Computed values

Calculations on Be₄CuNb [F-43m] with r2SCAN yield a volume of 10 Å³/atom.

Calculations on CoLaC₂ [Amm2] with r2SCAN yield a volume of 14 Å³/atom.

Calculations on FeTcCeB₆ [Imm2] with r2SCAN yield a volume of 9 Å³/atom.

With PBEsol, we obtain for V4C2AsCl [P-6m2] a volume of 12 Å³/atom.

Calculations on CuKH₃ [I4/mmm] with r2SCAN yield a volume of 12 Å³/atom.

With HSE06+D3, we obtain for wurtzite GaSb [P63mc] a volume of 28 Å³/atom.

Calculations on Ag [Fm-3m] with GFN1-xTB (tight binding) yield a volume of 19 Å³/atom. In experiments on it, the volume is 17.05 Å³/atom (293 K, diffraction).

With r2SCAN, we obtain for wulfenite (MoPbO₄) [I4₁/a] a volume of 15 Å³/atom. Experiment gives it a volume of 14.88 Å³/atom (diffraction).

With r2SCAN+U, we obtain for MnCoF₄ [P2] a volume of 12 Å³/atom.

Calculations on LiNiO2 [C2/c] with r2SCAN yield a volume of 8 Å³/atom.

With GFN1-xTB (tight binding), we obtain for ordered PbSe₀.₁₂₅Te₀.₈₇₅ [C2/m] (ε_[010] = +1.6%, uniaxial) a volume of 30 Å³/atom.

With PBE, we obtain for AlKSbCl₇ [Cc] a volume of 37 Å³/atom.